Simulation summary

In₂NpCl₃F₃ (space group Amm2, No. 38) by DFT (r2SCAN) → net magnetic moment 0.33 μB/atom
LiPd2As (space group Fm-3m), (110) surface by DFT-PBEsol → surface energy 0.82 J/m2
rhodochrosite (MnCO3) (space group R-3c) by DFT-PBEsol → volume 10.0 Å³/atom; vs experiment: volume 10.29 Å³/atom (295 K, diffraction)
C₁₁H₁₄N₂O₅ (space group P2₁, No. 4) by hybrid DFT (HSE06) → computed band gap 4.75 eV
intermetallic IrPtZn₆ (space group Pmm2, No. 25) by DFT (r2SCAN) → elastic constant (C44) 36.6 GPa, elastic constant (C55) 50.7 GPa, elastic constant (C66) 36.1 GPa
RhSnSbO₆ (space group P4₂nm, No. 102) by DFT (r2SCAN) → elastic constant (C11) 267 GPa, elastic constant (C12) 202 GPa, elastic constant (C13) 153 GPa, elastic constant (C33) 488 GPa, elastic constant (C44) 102 GPa, elastic constant (C66) 218 GPa
intermetallic ScFe₆Ga₆ (space group Immm, No. 71), u: 5.6, double counting: fixed, bands: pbesol, kelvin: 600 by PBEsol+DMFT at 600 K with U = 5.6 eV and a fixed double counting → magnetic ions' share of the states at the poorer edge of the gap by DMFT, taken as 0 if there is no gap or a wide band sets it 0.00 %
Fd3̄m LiZn(100)/P6₃/mmc MgMoN₂(101̄2) interface by r²SCAN+rVV10 → shortest distance across 1.90 Å, interface dipole -1.15 eV
intermetallic CeNi₂Ga (space group Pnma, No. 62) by r²SCAN+rVV10 → bulk modulus 116 GPa
intermetallic SrLa₂MgCo (space group P4/mmm, No. 123) by DFT (r2SCAN) → plasma frequency 2.94 eV, rms Fermi velocity 3.80 ×10⁵ m/s, resistivity times mean free path 24.5 ×10⁻¹⁶ Ω m², lowest plasma frequency 2.57 eV, highest plasma frequency 3.11 eV, resistivity times mean free path along best axis 22.2 ×10⁻¹⁶ Ω m²
Tl₂TmYS₄ (thallium thulium yttrium sulfide) (space group P2/m, No. 10) by r²SCAN+rVV10 (remark: 4f levels left out) → energy above hull 1 meV/atom, density 6.51 g/cm³, formation energy with spin-orbit coupling -1.705 eV/atom
orthorhombic Ta₂NiSe₅ by r²SCAN+rVV10 → exfoliation energy 20.3 meV/Å², exfoliation energy without the dispersion term 4.21 meV/Å²